Calculations on amorphous Hf0.4Al0.3Zr0.16Ta0.14O1.92 with r²SCAN (remark: a learned potential made the glass) yield a zero-frequency dielectric constant of 17.0. With PET-MAD-S 1.6 (machine-learned potential), we obtain for triclinic Sc4La3BiO12 (P1, No. 1) a mean atomic volume of 13.4 Å³ per atom. With r2SCAN+rVV10 with HSE06 band edges, we obtain for a missing Cu atom in orthorhombic BaCuScTe2Se (Cmcm, No. 63) (under the most favorable growth conditions for the defect) a formation energy (EF = Eg/2) of 0.15 eV. With HISS, we obtain for Rb2SeCl6 (Fm-3m) a theoretical maximum gap around the Fermi energy of 3.584 eV and a theoretical energy gap between occupied and unoccupied states of 3.584 eV. Calculations on orthorhombic HfGeTe4 (Cmc21, No. 36) with HSE06 yield a theoretical band gap Eg of 0.70 eV. Measurements on HfGeTe4 (Cmc21) find an optical gap of 0.6 eV (assuming an indirect gap, at room temperature, from a Tauc plot of absorption). With r2SCAN+rVV10, we obtain for YSbSe (I4/mmm) a mean atomic volume of 25.2 Å³ per atom. Calculations on monoclinic TlCaVBr6 (C2/c, No. 15) with r2SCAN+U+rVV10 yield a V-site μ_spin magnitude (incl. SOC) of 1.86 μ_B and a total spin magnetic moment with spin-orbit coupling of 2.00 μB per formula unit. With r2SCAN+rVV10, we obtain for BaSrNi3 (P3m1) a relative change in magnetic moment per unit volumetric strain, (dM/M)/(dV/V) of 0.71 and a hydrostatic bulk modulus of 33.1 GPa. With r2SCAN+U, we obtain for trigonal PaNbVO6 (P-31c, No. 163) an EFG Vzz (Nb) of 0.25 ×10²¹ V/m², a niobium electric field gradient (EFG) asymmetry parameter of 0.00, a Nb quadrupolar coupling magnitude of 1.96 MHz, a highest ν_NQR(Nb) of 0.326 MHz, an EFG Vzz (V) of -0.014 ×10²¹ V/m² and a vanadium electric field gradient (EFG) asymmetry parameter of 0.00. With r²SCAN, we obtain for tetragonal LaRhIrGe2 (I-4m2, No. 119) a small-sphere absorption in water over the 400–700 nm range of 15 μm²/μm³ and a small-sphere absorption in water over the 700–1350 nm range of 6.7 μm²/μm³. With r²SCAN, we obtain for tetragonal CuAgAu2 (P4/mmm, No. 123) a DOS at the Fermi level (SOC included) of 0.28 per eV per atom. Calculations on NbSiTe (P4/nmm) with r2SCAN+rVV10 yield a modulus of rigidity (G) of 36.1 GPa, a Young's modulus E of 90.2 GPa, a lateral contraction ratio ν of 0.25, a mass density of 6.55 g/cm³, a hydrostatic bulk modulus of 49.1 GPa and a universal anisotropy factor AU of 5.7. Calculations on tetragonal PtAu6Zn (I4/mmm, No. 139) with r²SCAN yield a minimum Au–Au interatomic distance of 2.83 Å, a shortest Au–Zn bond length of 2.83 Å and a shortest Pt–Au bond length of 2.83 Å. Calculations on trigonal CaMg5P4 (P-3m1, No. 164) with r2SCAN shifted to the HSE06 gap yield a theoretical absorption threshold measured from the band-gap energy of 0.90 eV, a direct optical absorption onset E_onset at 10 μm⁻¹ of 3.15 eV, a direct absorption coefficient at 589 nm of 0.00 per μm and an ideal solar conversion efficiency of a 0.5 micron thick PV cell without phonon-assisted absorption of 4.2 %. Calculations on orthorhombic SrCoO3 (Cmc21, No. 36) with HSE06 yield a theoretical energy gap for one spin direction of 2.00 eV. With r²SCAN, we obtain for the Ga-Si pair (Ga_Hf–Si_Hf) in HfZrO4 (Pc, No. 7) (ordered mixed crystal) (remark: the host may rearrange around Ga_Hf–Si_Hf(+1); the host may rearrange around Ga_Hf–Si_Hf(+2)) a trap level Et − Ev (2+/+) of 0.00 eV. With r2SCAN+U+rVV10 shifted to the HSE06 gap, we obtain for triclinic NaTl2TiBr6 (P-1, No. 2) a refractive index (589 nm, 41° from c) of 2.08, a RI at 589 nm (vibration direction 22° from b) of 2.10 and an index of refraction at 21° to the a-axis for a wavelength of 589 nm of 2.13. With HSE06 + spin-orbit coupling, we obtain for electrons in the conduction band of monoclinic CuSe2Cl (P21/c, No. 14) a thermoelectric power at 300 K and a carrier density of 1e+18 cm⁻³ of -488 μV K⁻¹, a thermoelectric power at 300 K and a carrier density of 1e+19 cm⁻³ of -294 μV K⁻¹, a thermoelectric power at 300 K and a carrier density of 1e+20 cm⁻³ of -129 μV K⁻¹ and a thermoelectric power at 300 K and a carrier density of 1e+21 cm⁻³ of -43 μV K⁻¹. Calculations on trigonal HgGeSe (P3m1, No. 156) with r2SCAN + spin-orbit coupling yield a valence-band spin-splitting energy of 57 meV, a spin splitting ΔCB of 0.00 meV and a spin-splitting coefficient α for conduction electrons of 0.21 eV Å. With r²SCAN, we obtain for monoclinic ZnAlSiN3 (P21, No. 4) a mean atomic volume of 10.3 Å³ per atom. With r2SCAN+DMFT at 600 K with a fixed double counting, paramagnetic, we obtain for hexagonal ZrMn6Ga2Sn4 (P6/mmm, No. 191) (double counting: fixed, bands: r2scan, kelvin: 600) a charge gap of the paramagnetic DMFT solution of 0.0 eV, a largest long-lived local moment along one axis in paramagnetic DMFT of 2.79 μ_B and a largest unscreened (instantaneous) local moment along one axis within DMFT of 3.18 μ_B. Calculations on orthorhombic Fe2Pt3 (Fdd2, No. 43) with PBEsol yield a magnetization M of 1.42 μB per atom. With r²SCAN, we obtain for orthorhombic Ba3Sr4Sn4 (Immm, No. 71) a second-order elastic constant C11 of 54.7 GPa, a second-order elastic constant C12 of 19.9 GPa, a second-order elastic constant C13 of 11.2 GPa, a second-order elastic constant C22 of 35.0 GPa, a second-order elastic constant C23 of 15.3 GPa and a second-order elastic constant C33 of 55.2 GPa. With r2SCAN+rVV10, we obtain for NiSnO3 (R-3) (-2.25% uniaxial strain along [11-20]) a largest local magnetic moment (spin contribution) of 1.691 μ_B.